| crystal | symmetry | case | experiment | functional | remark | result |
|---|---|---|---|---|---|---|
| monoclinic As₂Te₃ (100) on top of orthorhombic SiSe₂ (100) | - | - | - | r2SCAN+rVV10 | - | ideal work of separation (W_sep) 0.19 J m-2; shortest interatomic distance across the interface 3.47 Å; interface dipole 0.08 eV |
| orthorhombic N₃WY | Cmcm | - | - | PBEsol | - | mean electronic dielectric constant ε∞ 8.454; isotropically averaged refractive index n(λ → ∞) 2.908 |
| ZrTaCo | Fmmm | - | - | r2SCAN | - | Co–Co nearest-neighbor distance 2.59 Å; nearest-neighbour Ta–Co distance 2.61 Å; nearest-neighbour Zr–Co distance 2.69 Å |
| MgO | Fm-3m | - | highest zone-centre phonon = 396 cm⁻¹ (rocksalt, single crystal, 300 K, infrared spectroscopic ellipsometry) | r2SCAN | without LO-TO splitting | highest optical phonon frequency at Γ 399 1/cm |
| orthorhombic InZr₇ | Cmmm | under 3 GPa pressure | - | LDA | - | calculated energy gap 0.00 eV |
| hafnon (HfO₄Si) | - | V_O–Al_Si center | - | PBE0 | - | trap level Et − Ev (+/2+) 0.92 eV; trap level Et − Ev (0/+) 4.32 eV; trap level Et − Ev (-/0) 4.54 eV; trap level Et − Ev (2-/-) 7.28 eV; trap level Et − Ev (3-/2-) 7.36 eV |
| amorphous AlN | - | interstitial Al, mean over sites | - | HSE06 | this method missed its lab check in oxides; a learned potential made the glass; only 3 of 6 sites gave a value | ε_vert(+1→+2) − E_VBM 0.58 eV; vertical transition level (+1 → +2), depth below the conduction band minimum 2.85 eV |
| azurite Cu₃(CO₃)₂(OH)₂ | - | at T = 300 K | - | r2SCAN | - | phonon frequency below which 50% of the heat is carried 48 1/cm; phonon frequency below which 90% of the heat is carried 123 1/cm |
| orthorhombic BrTeY | Pmmn | - | - | AFQMC on cohesion (with the RPA's size correction) | - | AFQMC atomization energy per atom 4.59 eV atom⁻¹; fraction of the cohesive energy due to electron correlation 28 % |
| orthorhombic In₈Mg₃Sr₃ | Immm | - | - | r2SCAN | - | C_abs/V of a small sphere in water (400–700 nm) 12 μm²/μm³; C_abs/V of a small sphere in water (700–1350 nm) 4.3 μm²/μm³ |
| TaHg5 | P4/mmm | on the lattice of TaAu5 | - | PBEsol | - | average nearest-neighbor distance 2.859 Å; average of the 12 shortest interatomic distances from the Hg site 2.893 Å |
| monoclinic LiNaO₃Ru | C2/m | - | - | r2SCAN | - | atomic volume 10.2 Å³ per atom |
| tetragonal F₆Mn₂Zn | P4₂/mnm | - | - | r2SCAN+U | - | Mn NQCC (absolute value) 20.7 MHz; highest-frequency Mn NQR line 6.21 MHz |
| orthorhombic CdCl₅KRb₂ | Immm | - | - | r2SCAN+rVV10 shifted to the HSE06 gap | - | long-wavelength index of refraction 1.62; ε∞ 2.63; refractive index at a wavelength of 589 nm 1.64; birefringence in the long-wavelength limit 0.015; birefringence at 589 nm 0.016; V-number 41 |
| trigonal AgBr₆KTe | P312 | - | - | r2SCAN+rVV10 | - | E_hull 47 meV atom⁻¹; atomization energy per atom 2.46 eV atom⁻¹; density ρ 4.07 g/cm^3; formation energy per atom including spin-orbit coupling -0.730 eV atom⁻¹ |
| cubic RuSi (100) on top of rhombohedral AgInO₂ (011̄2) | - | - | - | r2SCAN+rVV10 | - | ideal work of separation (W_sep) 1.95 J m-2; shortest interatomic distance across the interface 1.69 Å; interface dipole 0.0388 eV |